r²SCAN+U gives VInNa<sub>2</sub>F<sub>8</sub> (space group #65) a Curie–Weiss θ of -0.83 K. HSE predicts that ZrHfSiP (space group #160) (cell parameters taken from HfZrAsP) has a DOS near E<sub>F</sub> (about ±0.2 eV) of 0.549 states/eV per atom and a Fermi velocity averaged over the Fermi surface of 3.673 10⁵ m/s. r²SCAN gives CuZr<sub>4</sub>O<sub>2</sub> (space group #63) an O quadrupolar coupling constant C<sub>Q</sub> (absolute value) of 1.00 MHz and a maximum oxygen nuclear quadrupole resonance (NQR) frequency of 0.281 MHz. r²SCAN with HSE06 band edges gives phosphorus substituting for sulfur (PS) in Be<sub>2</sub>SeS (space group #122) an unpaired-spin count for q = +1 of 0.00, an unpaired-spin count for q = 0 of 1 and an unpaired-spin count for q = -1 of 0.00. r²SCAN predicts that Li5ReN4 (space group Pmmn) (at 300 K) has an ω at 50% κ<sub>ph</sub> accumulation (100 nm grains) of 79 cm^-1 and an ω at 90% κ<sub>ph</sub> accumulation (100 nm grains) of 245 cm^-1. r²SCAN+rVV10 gives PtBaAs<sub>2</sub> (space group #10) (remark: metallic, and in good metals electrons carry most of the heat) a PBEsol Wiedemann-Franz electronic thermal conductivity κ<sub>el</sub> at 300 K of 24 W/m·K, a ratio of bulk modulus to shear modulus of 2.09, a longitudinal wave velocity of 3.67 km/s, a transverse sound velocity of 1.98 km/s, a Debye-averaged speed of sound of 2.21 km/s, a Debye temperature θ<sub>D</sub> of 225 K and a κ<sub>L</sub>,min of 0.50 W/m·K. HSE predicts that P on Si's site next to interstitial O in diamond cubic Si (space group Fd-3m) has a binding energy (positive means attraction) for P<sub>Si</sub> (q = +1) + O<sub>i</sub> (q = 0) ⇌ (P<sub>Si</sub>–O<sub>i</sub>) (q = +1) of 0.23 eV. r²SCAN gives Rb<sub>2</sub>NpO<sub>6</sub> (space group #71) a hull distance of 97 meV per atom, a cohesive energy per atom of 4.56 eV/atom, a density ρ of 4.81 g/cm3 and a formation energy with SOC of -2.038 eV/atom. r²SCAN predicts that Nb2VTe4 (space group C2/m) has a plasma energy ħω_p of 1.43 eV, a Fermi velocity v<sub>F</sub> (rms) of 2.12 ×10⁵ m/s, a ρλ of 56.1 ×10⁻¹⁶ Ω m², a ħω_p,min of 0.91 eV, a maximum plasma frequency of 1.93 eV and a best-axis ρλ of 34.9 ×10⁻¹⁶ Ω m². r²SCAN+rVV10 gives BiCa<sub>2</sub>At (space group #166) a hull distance of 17 meV per atom, a density ρ of 5.70 g/cm3 and a formation energy with SOC of -1.195 eV/atom. r²SCAN gives Ba2Mg6Zn (space group C2/m) a C46 of 1.8 GPa. r²SCAN+rVV10 gives MgCs<sub>2</sub>Se<sub>2</sub>(100) (space group #72) a surface energy σ of 0.3 J m-2. r²SCAN gives Au<sub>6</sub>RhBa<sub>12</sub> (space group #148) a density of states at the Fermi level of 0.61 per eV per atom. r²SCAN+U gives Ti<sub>7</sub>MnSr<sub>5</sub>Ba<sub>3</sub>O<sub>24</sub> (space group #8) a compression modulus of 145 GPa. GGA-PBEsol gives GaZr<sub>2</sub>N (space group #194) a compression modulus of 158 GPa. r²SCAN gives SnEu (space group #63) (remark: metallic, and in good metals electrons carry most of the heat) a ratio of bulk modulus to shear modulus of 1.62, a longitudinal wave velocity of 3.24 km/s, a transverse sound velocity of 1.88 km/s, a Debye-averaged speed of sound of 2.09 km/s, a Debye temperature θ<sub>D</sub> of 196 K and a κ<sub>L</sub>,min of 0.38 W/m·K. r²SCAN gives PuSrO<sub>4</sub> (space group #12) a lattice vibrational free energy at 50 K of 58 meV per atom, a lattice vibrational free energy at 100 K of 56 meV per atom, a lattice vibrational free energy at 200 K of 46 meV per atom, a lattice vibrational free energy at 298 K of 28 meV per atom, a lattice vibrational free energy at 600 K of -66 meV per atom and a lattice vibrational free energy at 1000 K of -247 meV per atom. r²SCAN predicts that BaCu4Ga4 (space group I4/m) has a width of the hyperbolic region of 0.00 eV and a mean interband ε″ (800–2500 nm) of 45. PET-OMAD-S (machine-learned potential) gives cadmium substituting for thallium (CdTl) in thallium monotelluride (space group #15) (1-in-16 replacement) a substitutional energy of 0.1 eV. r²SCAN+rVV10 predicts that C8H8Br2O2 (space group P21/c) has an atomic volume of 11 Å³/atom. Experimentally, it has a volume of 12.14 Å³/atom (298 K, diffraction). r²SCAN gives Sn<sub>3</sub>Si<sub>2</sub> (space group #166) (at p = 1 GPa) a DOS near E<sub>F</sub> (about ±0.2 eV) of 0.029 states/eV per atom. HSE06 with r²SCAN's spin-orbit shift gives a vertical Mo<sub>0.75</sub>W<sub>0.25</sub>S<sub>2</sub>/PtTeSe heterostructure of monolayers a computed band gap of PtTeSe of 1.13 eV and a computed band gap of Mo<sub>0.75</sub>W<sub>0.25</sub>S<sub>2</sub> of 2.06 eV. r²SCAN gives LaI<sub>3</sub>O<sub>9</sub> (space group #9) a d<sub>NN</sub>(I–O) of 1.79 angstrom and a d<sub>NN</sub>(La–O) of 2.41 angstrom. GGA-PBEsol predicts that GaRbGe (space group #194) has an atomic volume of 29 Å³/atom.